Q: What does MACE-MPA-0 (machine-learned potential) give for In<sub>3</sub>MgBa<sub>2</sub> [Cm, monoclinic] (at p = 0.5 GPa) (remark: without LO-TO splitting)?
A: The highest phonon wavenumber at q = 0 (without LO–TO splitting) is 199 cm-1.

Q: What does HSE give for ReO3-type calcium zirconium hexafluoride (remark: without LO-TO splitting)?
A: The highest phonon wavenumber at q = 0 (without LO–TO splitting) is 629 cm-1.
Measurements on CaZrF6 (Fm-3m) find a highest zone-centre phonon of 637 cm⁻¹ (powder, 295 K, micro-Raman).

Task: estimate the HSE result for NbRh3 [Pm-3m] (-3% biaxial strain in the (111) plane, other dimensions held) (remark: without LO-TO splitting).
Answer: highest phonon wavenumber at q = 0 (without LO–TO splitting) 288 cm-1

Q: What does HSE give for ordered LiTlS<sub>0.5</sub>Te<sub>1.5</sub> [C2, monoclinic] ((001) biaxial strain, ε = -0.5%) (remark: without LO-TO splitting)?
A: The highest phonon wavenumber at q = 0 (without LO–TO splitting) is 368 cm-1.

Q: What does r²SCAN give for Al<sub>4</sub>NAs<sub>2</sub>Sb [I-4, tetragonal] (same cell size and shape as Ga<sub>4</sub>NAs<sub>2</sub>Sb) (remark: without LO-TO splitting)?
A: The highest phonon wavenumber at q = 0 (without LO–TO splitting) is 543 cm-1.

Task: estimate the AM05 result for Cs<sub>3</sub>SeO<sub>4</sub>H [P-43m, cubic] (same cell size and shape as Cs<sub>3</sub>SO<sub>4</sub>H) (remark: without LO-TO splitting).
Answer: highest phonon wavenumber at q = 0 (without LO–TO splitting) 825 cm-1

Q: What does GGA-PBEsol give for ZnAsP [Cm, monoclinic] (remark: without LO-TO splitting)?
A: The highest phonon wavenumber at q = 0 (without LO–TO splitting) is 297 cm-1.

Q: What does r²SCAN give for CuSnIrS4 [Imma] (remark: without LO-TO splitting)?
A: The highest phonon wavenumber at q = 0 (without LO–TO splitting) is 388 cm-1.

Q: What does HSE give for NbHf<sub>3</sub>C<sub>4</sub> [Pm-3m, cubic] (remark: without LO-TO splitting)?
A: The highest phonon wavenumber at q = 0 (without LO–TO splitting) is 605 cm-1.

Task: estimate the PET-OMAD-S (machine-learned potential) result for Mo<sub>3</sub>Hf [P4/mmm, tetragonal] (remark: without LO-TO splitting).
Answer: highest phonon wavenumber at q = 0 (without LO–TO splitting) 235 cm-1

Task: estimate the PET-OMat-S (machine-learned potential) result for In5ScN6 [P31m] (remark: without LO-TO splitting).
Answer: highest phonon wavenumber at q = 0 (without LO–TO splitting) 567 cm-1

Q: What does r²SCAN give for hexagonal potassium germanium fluoride [P6<sub>3</sub>mc, hexagonal] (remark: without LO-TO splitting)?
A: The highest phonon wavenumber at q = 0 (without LO–TO splitting) is 639 cm-1.
In the lab, K2GeF6 (P-3m1) shows a highest zone-centre phonon of 630 cm⁻¹ (powder, Raman).

Q: What does MACE-MPA-0 (machine-learned potential) give for CoIrScO<sub>6</sub> [P312, trigonal] (same cell size and shape as LaIrCoO<sub>6</sub>) (remark: without LO-TO splitting)?
A: The highest phonon wavenumber at q = 0 (without LO–TO splitting) is 595 cm-1.

Task: estimate the HSE12s result for Hf<sub>4</sub>Si<sub>2</sub>CN [P-3m1, trigonal] (remark: without LO-TO splitting).
Answer: highest phonon wavenumber at q = 0 (without LO–TO splitting) 613 cm-1

Task: estimate the GGA-PBEsol result for NiScO<sub>3</sub> [R3c, rhombohedral] (remark: without LO-TO splitting).
Answer: highest phonon wavenumber at q = 0 (without LO–TO splitting) 582 cm-1

Q: What does PET-OMAD-S (machine-learned potential) give for SnMgSr [Pnma, orthorhombic] (remark: without LO-TO splitting)?
A: The highest phonon wavenumber at q = 0 (without LO–TO splitting) is 227 cm-1.